When the point defect O_i in rhombohedral BaTiO3 is calculated with r²SCAN with HSE06 band edges (remark: further charges may be stable), the ZPL position for electron capture by a center of charge +1 is 3.01 eV, the Franck-Condon shift dFC for capture of an electron by a center of charge +1 is 0.89 eV, the mean energy of the phonons coupled to electron capture by a center of charge +1 is 85 meV, the lower bound on the Huang–Rhys factor S for electron capture in charge state +1 is 10.5, the classical nonradiative multiphonon (NMP) barrier for electron capture in charge state +1 is 1.26 eV and the luminescence peak if a centre of charge +1 captures an electron radiatively is 2.12 eV.
When rhombohedral potassium lead cobalt bromide (KPbCo2Br8) in R-3, #148 is calculated with HSE06, the calculated band gap is 0.17 eV.
We ran HSE06 on the (101) facet of tetragonal Ir-In compound IrIn2 in I4/mcm, #140 (12.8 Å thick layer) and found that its electronic DOS in a window of about ±0.2 eV centered on the Fermi energy is 0.378 states/eV per atom.
When orthorhombic Sc-Ag-Zn compound ScAg2Zn6 in Immm, #71 is calculated with r²SCAN, the occupation n_3d per Sc atom is 2.2, the mean energy of the filled scandium 3d states measured from the Fermi level is -1.75 eV, the occupation n_4d per Ag atom is 9.9, the mean energy of the filled silver 4d states measured from the Fermi level is -5.20 eV, the occupation n_3d per Zn atom is 10 and the mean energy of the filled zinc 3d states measured from the Fermi level is -7.52 eV.
We ran r²SCAN+rVV10 on KSn2I6 in C2/m and found that its mean Bader basin volume V_Bader of K is 23.6 Å³, its mean Bader basin volume V_Bader of Sn is 26.0 Å³ and its mean Bader basin volume V_Bader of I is 52.4 Å³.
We ran r²SCAN+U shifted to the HSE06 gap on Ca2MnGeO6 in P21/c and found that its calculated E_onset − Eg is 0.44 eV, its direct absorption edge (α = 10 μm⁻¹) is 3.35 eV, its direct absorption coefficient at 589 nm is 0.00 per μm and its limiting efficiency of a 0.5-micrometre-thick solar cell based on the direct absorption spectrum is 4.0 %.
When tetragonal Ba-Ag-In-Pb compound Ba2Ag4InPb3 in P-4m2, #115 is calculated with HSE03, the calculated band gap is 0.00 eV.
We ran r²SCAN on orthorhombic Sc-Zn-Al compound ScZnAl in Immm, #71 and found that its plasma energy is 4.69 eV, its Fermi velocity vF (rms) is 5.16 ×10⁵ m/s, its λ × ρ0 is 12.4 ×10⁻¹⁶ Ω m², its lowest free-carrier plasma energy is 4.57 eV, its max. plasma freq. is 4.77 eV and its resistivity × MFP along the best axis is 12.1 ×10⁻¹⁶ Ω m².
When Ag2InGaSe4 in I-4 is calculated with r²SCAN+rVV10, the F_vib(50 K) is 23 meV/atom, the F_vib(100 K) is 15 meV/atom, the F_vib(200 K) is -12 meV/atom, the F_vib(298 K) is -51 meV/atom, the F_vib(600 K) is -215 meV/atom and the F_vib(1000 K) is -490 meV/atom.
When tetragonal ordered CuGa0.5Al0.5Te2 in I-4, #82 is calculated with HSE06, the calculated band gap is 1.59 eV. Experiment gives CuGa0.5Al0.5Te2 (alloy, I-42d) a band gap of 1.65 eV (film, optical absorption).
We ran r²SCAN on rhombohedral rhodium titanium telluride (RhTi3Te6) in R-3, #148 and found that its E_form is -0.75 eV atom⁻¹.
When trigonal yttrium iridium silicide (Y2Ir12Si7) in P-3, #147 is calculated with r²SCAN, the ratio of absorption cross-section to particle volume for a small sphere suspended in water at wavelengths of 400 to 700 nm is 12 μm²/μm³ and the ratio of absorption cross-section to particle volume for a small sphere suspended in water at wavelengths of 700 to 1350 nm is 3.6 μm²/μm³.
We ran r²SCAN on NiRu in contact with alumina (remark: a learned potential made the glass) and found that its electrode work function (WF) after interface cleavage is 4.483 eV and its work of separation with slabs frozen at the interface geometry is 1.520 J/m^2.
We ran r²SCAN on Sr2RhPd3Sb4 in P-4m2 and found that its Re εr at 633 nm wavelength is -5.1 and its imaginary dielectric function ε2(633 nm) is 9.0.
When orthorhombic barium copper scandium telluride (BaCuScTe3) in Cmcm, #63 is calculated with r²SCAN+rVV10, the mean Bader effective charge QB of Ba is 1.39 e, the mean Bader effective charge QB of Cu is 0.16 e, the mean Bader effective charge QB of Sc is 1.70 e and the mean Bader effective charge QB of Te is -1.09 e.
We ran r²SCAN with HSE06 band edges on the point defect Ga_Cd in rhombohedral CdGaAsS in R3m, #160 and found that its charge-state transition level (0/+1) under the CBM is 0.01 eV.
We ran r²SCAN+U on Cu2FeAsO6 in P1 and found that its E_form is -1.17 eV atom⁻¹.
When Cu3(AsF6)F6 in Im-3m is calculated with r²SCAN, the 3d-projected local density of states at the Fermi level per eV per copper atom is 1.58, the 4s-projected local density of states at the Fermi level per eV per arsenic atom is 0.002, the 4p-projected local density of states at the Fermi level per eV per arsenic atom is 0.034 and the 2p-projected local density of states at the Fermi level per eV per fluorine atom is 0.10.
When monoclinic bismuth zirconium niobium oxide (Bi3ZrNbO9) in P2_1, #4 is calculated with r²SCAN, the shear modulus is 52.5 GPa, the Young's modulus E is 126 GPa, the Poisson's ratio is 0.19, the crystallographic density Dx is 7.95 g/cm^3, the inverse volume compressibility is 67.9 GPa and the elastic anisotropy index Aᵁ is 0.24.
When the neutral point defect v_F in cubic silver fluoride (AgF3) in Im-3, #204 (32-atom host supercell) is calculated with HSE06, the electronic DOS in a window of about ±0.4 eV centered on the Fermi energy is 0.231 states/eV per atom.
When orthorhombic calcium gold phosphide (CaAuP) in Pnma, #62 is calculated with r²SCAN + spin-orbit coupling, the spin splitting of the valence band is 0.00 meV, the α (VB spin splitting) is 0.00 eV Å, the CB spin splitting is 0.00 meV and the conduction-band spin-splitting coefficient α is 0.00 eV Å.
We ran r²SCAN on monoclinic calcium palladium silicide (Ca3Pd2Si4) in C2/m, #12 and found that its R(450 nm) is 46 %, its R(550 nm) is 44 %, its R(633 nm) is 44 % and its R(650 nm) is 46 %.
When the B_Si-N_O complex in quartz (SiO2) in P3_221, #154 is calculated with HSE06 (remark: B_Si–N_O(+3) may not be converged; the host may rearrange around B_Si–N_O(+3)), the association energy (p-type limit, EF = Ev, energy released on pairing) is 2.90 eV.
We ran r²SCAN on Ba2Zn2Ge in C2/m and found that its mean Bader effective charge QB of Ba is 1.17 e, its mean Bader effective charge QB of Zn is -0.55 e and its mean Bader effective charge QB of Ge is -1.24 e.
When Rb2HgO2(001) with a HoNiSb(100) overlayer is calculated with r²SCAN+rVV10, the work of separation is 0.464 J/m^2, the minimum atom–atom distance between film and substrate is 1.85 Å and the interface dipole is 2.09 eV.
We ran r²SCAN with HSE06 band edges on the point defect v_O in monoclinic Nd(SO4)(OH) in P2_1/c, #14 (atomic position 4e: 0.3, 0.67, 0.44) and found that its PL FWHM (300 K, hole capture, initial charge -1) is 0.68 eV.
When AgGeTeSe in P4mm is calculated with r²SCAN+rVV10, the imaginary part of the dielectric constant due to interband transitions at 3 eV is 8.4 and the imaginary part of the dielectric constant due to interband transitions at 5 eV is 10.
We ran r²SCAN+D3(BJ) on BiSb3P4S4 in P1 and found that its mh* (harmonic average over directions) is 0.397 m_0 and its maximum zone-centre vibrational frequency of the computational cell is 471.0 cm⁻¹.
When hexagonal ZrSbH in P-6m2, #187 is calculated with r²SCAN, the imaginary part of the dielectric constant due to interband transitions at 3 eV is 12 and the imaginary part of the dielectric constant due to interband transitions at 5 eV is 13.
We ran PET-OMat-S (machine-learned potential) on MnRe3Ga4Si4 in I4mm and found that its transverse elastic wave velocity in the polycrystal is 3.543 km s⁻¹ and its Debye temperature (elastic) is 487.8 K.
We ran r²SCAN on Mg5Ni in Pmma and found that its imaginary part of the dielectric constant due to interband transitions at 3 eV is 5.7 and its imaginary part of the dielectric constant due to interband transitions at 5 eV is 1.4.
We ran r²SCAN+rVV10 with HSE06 band edges on titanium disilicide (021) [Cmcm]/praseodymium bromide (10-10) (remark: this method failed a lab check: a barrier's change between two metals on one substrate; 4f levels left out) and found that its Ec − EF at the interface is 0.993 eV and its EF − Ev at the interface is 3.32 eV.